[r²SCAN] LaFeSn₂ [P-1]: average QTAIM atomic volume of La = 24.7 Å³, average QTAIM atomic volume of Fe = 16.6 Å³, average QTAIM atomic volume of Sn = 29.4 Å³
[r²SCAN] Sc₄Cu₃Ga₁₆ [P4/mmm]: volume-normalised absorption cross-section of a small spherical particle in water over 400–700 nm = 9.9 μm²/μm³, volume-normalised absorption cross-section of a small spherical particle in water over 700–1350 nm = 3.4 μm²/μm³
[r2SCAN + spin-orbit coupling] Cs₂YbCl₄ [I4/mmm] (remark: The undoped crystal's own electrons and holes change the coefficient by 10 μV/K or more up to 10¹⁹ per cm³ at 300 K, up to 10²¹ at 600 K and up to 10²¹ at 900 K, and the second set's often at heavier doping and lower temperature too. Those values, of which some even have their sign reversed, hang on the gap, and on giving electrons and holes the same relaxation time. r2SCAN usually makes a gap too narrow; The holes are so heavy that they may hop rather than move in bands, which the calculation assumes): 300 K conductivity-to-relaxation-time ratio (undoped) = 0.023 ×10¹⁸ per Ω m s, 600 K conductivity-to-relaxation-time ratio (undoped) = 1.1 ×10¹⁸ per Ω m s, 900 K conductivity-to-relaxation-time ratio (undoped) = 4.1 ×10¹⁸ per Ω m s
[r²SCAN] Mg₃Sn₅ [P4/mmm]: reflection dip wavelength λ_dip = 400 nm, reflectance at the dip = 78 %
[PBEsol] Mo₃NbCN₃ [Amm2]: density of states N(E) averaged over approximately E_F ± 0.2 eV = 0.383 states/eV per atom
[r²SCAN] Hf₃CuAl₃Si₂ [P-62m]: modulus of elasticity in shear = 83.6 GPa, Young's modulus (Y) = 210 GPa, Poisson ratio = 0.26, theoretical density = 8.44 g/cc, bulk modulus −V(∂P/∂V) = 143 GPa, universal anisotropy index A^U = 0.33
[r²SCAN] LaRhBi [Pnma]: density of states at the Fermi level with spin-orbit coupling = 0.84 per eV per atom
[r²SCAN] TiTaFe₂ [P4/mmm]: volume-normalised absorption cross-section of a small spherical particle in water over 400–700 nm = 10 μm²/μm³, volume-normalised absorption cross-section of a small spherical particle in water over 700–1350 nm = 4.4 μm²/μm³
[HSE06] CaBePF [P4/nmm]: calculated bandgap = 2.04 eV
[r²SCAN] LaYRu₄ [R3m]: D(E_F) = 1.02 per eV per atom
[PET-MAD-S 1.6 (machine-learned potential)] Tl₂CaF₄ [I4/mmm]: lowest q = 0 optical phonon frequency ν_opt (minus sign if imaginary) = -37.07 cm⁻¹
[r²SCAN] MgGa₂O₄ [Cm]: energy separation ΔE to the next valence band = 0.01 eV
[r2SCAN+rVV10] BaAg₂SnSb₂ [P-3m1]: principal component of the electric field gradient at the tin site = -3.04 ×10²¹ V/m², EFG asymmetry parameter η at the Sn site = 0.00, principal component of the electric field gradient at the antimony site = -6.37 ×10²¹ V/m², EFG asymmetry parameter η at the Sb site = 0.00, Sb quadrupolar coupling constant C_Q (absolute value) = 83.7 MHz, maximum antimony nuclear quadrupole resonance (NQR) frequency = 25.1 MHz
[r²SCAN] AgSnF₅ [C2/c]: average QTAIM atomic volume of Ag = 20.6 Å³, average QTAIM atomic volume of Sn = 9.4 Å³, average QTAIM atomic volume of F = 16.3 Å³
[r2SCAN+rVV10 shifted to the HSE06 gap] C₇H₁₀S₂ [Fdd2]: lowest photon energy with direct absorption coefficient α_dir ≥ 1 μm⁻¹ = 5.46 eV, calculated onset–gap separation (E_onset − E_gap) = 0.71 eV, lowest photon energy with direct absorption coefficient α_dir ≥ 10 μm⁻¹ = 6.89 eV, 589 nm absorption coefficient due to k-conserving transitions = 0.00 per μm, limiting efficiency of a 0.5-micrometre-thick solar cell based on the direct absorption spectrum = 0.0 %
[r²SCAN] LaNiGe3 [I4mm]: K_0 = 99 GPa
[PBEsol] GaTaO₄ [Pnc2]: calculated widest band gap in the vicinity of the Fermi level = 3.424 eV, calculated energy gap between occupied and unoccupied states = 3.424 eV [measured: GaTaO4 (P2/c): band gap = 4.61 eV (powder, diffuse reflectance)]
[r²SCAN] LaAg₂Si₂ [I4/mmm]: dimensionless electron–phonon coupling (EPC) strength λ = 0.24, share of the total EPC constant due to the three lowest-frequency phonon branches = 20 %, critical temperature for superconductivity = 0.00 K, superconducting Tc from anisotropic theory = 0.00 K, Sommerfeld constant γ including the electron-phonon factor (1 + λ) = 3.7 mJ/(K² mol of formula units), total DOS at the Fermi level (both spins) = 0.26 per eV per atom
[r²SCAN] Ba3WO6 [Fm-3m] (remark: has imaginary modes): largest imaginary phonon frequency = -173 cm⁻¹, highest phonon frequency ω_max = 850 cm⁻¹
[r²SCAN] Zr₃SnP [Cmcm]: volume-normalised absorption cross-section of a small spherical particle in water over 400–700 nm = 15 μm²/μm³, volume-normalised absorption cross-section of a small spherical particle in water over 700–1350 nm = 5.5 μm²/μm³
[PBEsol] Fe₅CoPtNi₅ [Cm]: V/N = 11.2 Å³ per atom
[r2SCAN+rVV10] 1T-NiTe₂: reflection dip wavelength λ_dip = 400 nm, reflectance at the dip = 46 %
[HSE06 + spin-orbit coupling] BaSi4O9 [P321], holes: maximum PF/τ at 300 K = 11 ×10¹⁰ W/(m K² s), maximum PF/τ at 600 K = 17 ×10¹⁰ W/(m K² s), maximum PF/τ at 900 K = 19 ×10¹⁰ W/(m K² s)
[LDA] Zr4SiC3 [P63/mmc], interstitial F: single-atom fluorine binding energy in the host = 3.73 eV, relaxation volume of one F interstitial = 8.7 Å³, change in total magnetic moment of the cell on adding one F atom = 0.00 μ_B